We ran r2SCAN+rVV10 on ordered Cd0.5Zn0.5Te in Cm and found that its isochoric molar heat capacity at 50 K is 23.8 J/(mol K), its isochoric molar heat capacity at 100 K is 39.0 J/(mol K), its isochoric molar heat capacity at 200 K is 46.8 J/(mol K), its isochoric molar heat capacity at 298 K is 48.4 J/(mol K), its isochoric molar heat capacity at 600 K is 49.6 J/(mol K) and its isochoric molar heat capacity at 1000 K is 49.8 J/(mol K).

We ran DFT-r2SCAN on palladium silicide (Pd3Si) in C2/m and found that its energy above the convex hull is 72 meV per atom, its cohesive energy per atom is 4.78 eV/atom, its total density of states (TDOS) at EF is 0.15 per eV per atom, its bare electronic specific heat coefficient γ is 1.40 mJ/(mol K²) and its D_calc is 9.98 g/cm³. When Pd3Si (Fe3C type, Pnma) is measured, the density is 10.12 g/cm³.

We ran DFT-r2SCAN on the Li-Cu-Al compound LiCu6Al in P-6m2 and found that its energy above the convex hull is 0.0 meV per atom, its cohesive energy per atom is 3.69 eV/atom, its total density of states (TDOS) at EF is 0.25 per eV per atom, its bare electronic specific heat coefficient γ is 4.72 mJ/(mol K²) and its D_calc is 7.28 g/cm³.

We ran DFT-r2SCAN on barium iridium oxide (Ba2IrO6) in P63mc and found that its isochoric molar heat capacity at 50 K is 55.8 J/(mol K), its isochoric molar heat capacity at 100 K is 100.8 J/(mol K), its isochoric molar heat capacity at 200 K is 153.0 J/(mol K), its isochoric molar heat capacity at 298 K is 181.8 J/(mol K), its isochoric molar heat capacity at 600 K is 211.5 J/(mol K) and its isochoric molar heat capacity at 1000 K is 219.6 J/(mol K).

We ran PET-OMAD-S (machine-learned potential) on B2 NiAl and found that its orientation-averaged linear thermal expansion coefficient αL(300 K) is 14.28 10⁻⁶/K, its overall Grueneisen parameter (T = 300 K) is 2.106, its heat capacity at 300 K under constant pressure is 45.96 J/(mol K) and its S_298.15 is 52.82 J/(mol K). Measurements on it find a linear thermal expansion coefficient of 15.3 10⁻⁶/K (mean up to 1000 C), a heat capacity of 45.9 J/(mol K) (300 K) and a standard entropy of 12.93 cal/(mol K) (CsCl type, 298 K).

We ran r2SCAN+rVV10 on cesium gold neptunium telluride (Cs2Au2NpTe4) in C2/m and found that its energy above the convex hull is 27 meV per atom, its cohesive energy per atom is 3.59 eV/atom, its total density of states (TDOS) at EF is 0.29 per eV per atom, its bare electronic specific heat coefficient γ is 6.12 mJ/(mol K²) and its D_calc is 7.08 g/cm³.

When ZrVS2Se2 in P2/m is calculated with PBEsol+DMFT, the Sommerfeld constant is 27.096 mJ/(mol K²).

When tantalum nickel arsenide (TaNi6As) in P4/mmm is calculated with PBEsol+DMFT, the Sommerfeld constant is 21.352 mJ/(mol K²).

When titanium nickel germanide (TiNiGe) in Pnma is calculated with PBEsol+DMFT, the Sommerfeld constant is 0.960 mJ/(mol K²).

We ran DFT-r2SCAN on 6H-BaFeO3 in P63/mmc and found that its energy above the convex hull is 23 meV per atom, its cohesive energy per atom is 5.28 eV/atom, its total density of states (TDOS) at EF is 0.22 per eV per atom, its bare electronic specific heat coefficient γ is 2.55 mJ/(mol K²) and its D_calc is 6.42 g/cm³. Measurements on BaFeO3 (perovskite type) find a density of 6.303 g/cm³ (X-ray cell volume).

When Cs2VF6 in Cmcm is calculated with r2SCAN+U, the lattice vibrational entropy at 50 K is 50.4 J/(mol K), the lattice vibrational entropy at 100 K is 119.7 J/(mol K), the lattice vibrational entropy at 200 K is 223.2 J/(mol K), the lattice vibrational entropy at 298 K is 297.0 J/(mol K), the lattice vibrational entropy at 600 K is 441.9 J/(mol K) and the lattice vibrational entropy at 1000 K is 553.5 J/(mol K).

We ran PBEsol+DMFT on the Rh-Ni-In compound Rh2NiIn4 in I4/mmm and found that its Sommerfeld constant is 8.792 mJ/(mol K²).

We ran PBEsol+DMFT on the Ti-Co-Au compound TiCo4Au in F-43m and found that its Sommerfeld constant is 80.82 mJ/(mol K²).

When francium platinum oxide (Fr2Pt3O8) in C2/m is calculated with DFT-r2SCAN, the energy above the convex hull is 8 meV per atom, the total density of states (TDOS) at EF is 0.10 per eV per atom, the bare electronic specific heat coefficient γ is 3.2 mJ/(mol K²), the D_calc is 8.34 g/cm³ and the SOC-corrected formation energy is -0.882 eV/atom.

We ran DFT-r2SCAN on the Sr-Pd-Au compound Sr2PdAu3 in Pmm2 and found that its energy above the convex hull is 25 meV per atom, its cohesive energy per atom is 3.73 eV/atom, its total density of states (TDOS) at EF is 0.35 per eV per atom, its bare electronic specific heat coefficient γ is 4.86 mJ/(mol K²), its D_calc is 9.64 g/cm³ and its SOC-corrected formation energy is -0.727 eV/atom.

We ran PBEsol+DMFT on the Rh-Pt-Pd compound RhPt3Pd2 in P4/mmm and found that its Sommerfeld constant is 27.210 mJ/(mol K²).

We ran DFT-r2SCAN on barium indium germanide (Ba3InGe) in Fmmm and found that its energy above the convex hull is 64 meV per atom, its cohesive energy per atom is 3.03 eV/atom, its total density of states (TDOS) at EF is 0.57 per eV per atom, its bare electronic specific heat coefficient γ is 6.70 mJ/(mol K²) and its D_calc is 5.06 g/cm³.

When the Ag-Au-Zn-Al compound AgAuZnAl in F-43m is calculated with DFT-r2SCAN, the energy above the convex hull is 89 meV per atom, the cohesive energy per atom is 3.01 eV/atom, the total density of states (TDOS) at EF is 0.18 per eV per atom, the bare electronic specific heat coefficient γ is 1.68 mJ/(mol K²), the D_calc is 10.5 g/cm³ and the SOC-corrected formation energy is -0.185 eV/atom.

When B33 HfNi is calculated with DFT-r2SCAN, the isochoric molar heat capacity at 50 K is 16.6 J/(mol K), the isochoric molar heat capacity at 100 K is 34.6 J/(mol K), the isochoric molar heat capacity at 200 K is 45.2 J/(mol K), the isochoric molar heat capacity at 298 K is 47.6 J/(mol K), the isochoric molar heat capacity at 600 K is 49.4 J/(mol K) and the isochoric molar heat capacity at 1000 K is 49.6 J/(mol K).

We ran r2SCAN+rVV10 on amorphous Al23.9Mg13.8Si4.2O58.1 (remark: a learned potential made the glass) and found that its S_vib(300 K) is 1.70 k_B per atom and its ZPVE is 87.9 meV per atom.

We ran DFT-r2SCAN on yttrium iron platinum germanide (Y2FePt3Ge4) in P-4m2 and found that its energy above the convex hull is 37 meV per atom, its cohesive energy per atom is 5.37 eV/atom, its total density of states (TDOS) at EF is 0.44 per eV per atom, its bare electronic specific heat coefficient γ is 10.4 mJ/(mol K²), its D_calc is 10.17 g/cm³ and its SOC-corrected formation energy is -0.812 eV/atom.

When scandium rhodium phosphide (Sc2Rh12P7) in P-6 is calculated with DFT-r2SCAN, the energy above the convex hull is 38 meV per atom, the cohesive energy per atom is 5.58 eV/atom, the total density of states (TDOS) at EF is 0.59 per eV per atom, the bare electronic specific heat coefficient γ is 29.2 mJ/(mol K²) and the D_calc is 8.67 g/cm³.

When the Zr-Ta-Mo compound Zr2Ta3Mo in R-3m is calculated with DFT-r2SCAN, the energy above the convex hull is 45 meV per atom, the cohesive energy per atom is 6.85 eV/atom, the total density of states (TDOS) at EF is 1.25 per eV per atom, the bare electronic specific heat coefficient γ is 17.70 mJ/(mol K²), the D_calc is 11.53 g/cm³ and the SOC-corrected formation energy is -0.044 eV/atom.

When rhombohedral BaTiO3 in R3m is calculated with DFT-r2SCAN, the lattice vibrational entropy at 50 K is 6.5 J/(mol K), the lattice vibrational entropy at 100 K is 25.5 J/(mol K), the lattice vibrational entropy at 200 K is 69.0 J/(mol K), the lattice vibrational entropy at 298 K is 105.5 J/(mol K), the lattice vibrational entropy at 600 K is 182.5 J/(mol K) and the lattice vibrational entropy at 1000 K is 243.5 J/(mol K). As measured, BaTiO3 (P4mm) has a standard entropy of 107.9 J/(mol K) (298 K).

We ran DFT-r2SCAN on the Co-Ni-Cu compound Co2NiCu in P4mm and found that its energy above the convex hull is 69 meV per atom, its cohesive energy per atom is 4.45 eV/atom, its total density of states (TDOS) at EF is 0.54 per eV per atom, its bare electronic specific heat coefficient γ is 5.12 mJ/(mol K²) and its D_calc is 9.14 g/cm³.

We ran r2SCAN, harmonic on barium nickel phosphide (BaNi3P7) in Imm2 (element: Ba) and found that its upper-to-lower edge frequency ratio of the lowest phonon band gap (r2SCAN, 1 if no gap) is 1.04, its E_ZPE (r2SCAN) is 41.6 meV per atom, its entropy of lattice vibrations at 298 K at the r2SCAN level is 333 J/(mol K), its barium phonon band centre ωav (r2SCAN) is 46 cm-1, its Ba-sublattice mean force constant at the r2SCAN level is 20 N/m and its r2SCAN rms vibrational amplitude of Ba per Cartesian direction at 0 K is 0.0552 Å.

When the Ti-Co-Ni compound Ti6Co2Ni in Fmmm is calculated with DFT-r2SCAN, the energy above the convex hull is 17 meV per atom, the cohesive energy per atom is 4.95 eV/atom, the total density of states (TDOS) at EF is 0.71 per eV per atom, the bare electronic specific heat coefficient γ is 15.03 mJ/(mol K²) and the D_calc is 5.92 g/cm³.

When magnesium zinc nickel oxide (Mg14ZnNiO16) in Pmmm is calculated with r2SCAN+U, the lattice vibrational entropy at 50 K is 6 J/(mol K), the lattice vibrational entropy at 100 K is 51 J/(mol K), the lattice vibrational entropy at 200 K is 250 J/(mol K), the lattice vibrational entropy at 298 K is 458 J/(mol K), the lattice vibrational entropy at 600 K is 931 J/(mol K) and the lattice vibrational entropy at 1000 K is 1322 J/(mol K).

We ran DFT-r2SCAN on CrCoRuGa in F-43m and found that its energy above the convex hull is 36 meV per atom, its cohesive energy per atom is 4.48 eV/atom, its total density of states (TDOS) at EF is 0.08 per eV per atom, its bare electronic specific heat coefficient γ is 0.72 mJ/(mol K²) and its D_calc is 9.31 g/cm³.

We ran PBEsol+DMFT on LaScPd2InGa in P2/m and found that its Sommerfeld constant is 9.954 mJ/(mol K²).

We ran DFT-r2SCAN on the La-Ni-Zn compound La2Ni3Zn5 in P-4m2 and found that its energy above the convex hull is 99 meV per atom, its cohesive energy per atom is 3.20 eV/atom, its total density of states (TDOS) at EF is 0.51 per eV per atom, its bare electronic specific heat coefficient γ is 12.0 mJ/(mol K²) and its D_calc is 7.37 g/cm³.

We ran PBEsol+DMFT on the (001) surface of La2Rh2Zn in C2/c (3.8 Å film) and found that its Sommerfeld constant is 8.020 mJ/(mol K²).